Formula, Symmetry, Case, measured, Functional, Atomic volume [A^3/atom]
Ca2Li2STeF2, P4mm, -, -, vdW-DF3-opt1, 17
Hg4SSe3, P3m1, -, -, PET-OMat-S (machine-learned potential), 30
intermetallic TiCuAl4, P3m1, -, -, PET-OMAD-S (machine-learned potential), 15
CsScZnF6, P312, -, -, SevenNet-0 (machine-learned potential), 19
hexagonal WSi2, -, -, WSi2 (I4/mmm): volume 13.48 Å³/atom (diffraction), DFT-r2SCAN, 13
Y2Co2Ru, C2/c, -, -, DFT-r2SCAN, 18
rubidium bismuth uranium telluride (Rb2BiUTe4), P2/m, -, -, r²SCAN+rVV10, 39
Ti2FeNiRh2Al2, P-4m2, -, -, DFT-r2SCAN, 13
lutetium platinum boride (LuPt2B), P6_222, -, -, DFT-r2SCAN, 16
thallium yttrium actinium sulfide (Tl3YAc2S6), C2/m, -, -, r²SCAN+rVV10, 29
copper palladium oxide (CuPdO3), P-1, -, -, DFT-r2SCAN, 10
B4N2PAs, P3m1, under an applied pressure of 6 GPa, -, PET-OMat-S (machine-learned potential), 9
intermetallic Ca8PdIn2, C2/m, -, -, DFT-r2SCAN, 32
BaCuSeF, P4/nmm, -, -, SevenNet-0 (machine-learned potential), 21
TaIrSi, Pnma, -, volume 14.64 Å³/atom (diffraction), MS1, 15
vanadium chromium boride (VCr2B2), P4/mbm, -, -, DFT-r2SCAN, 9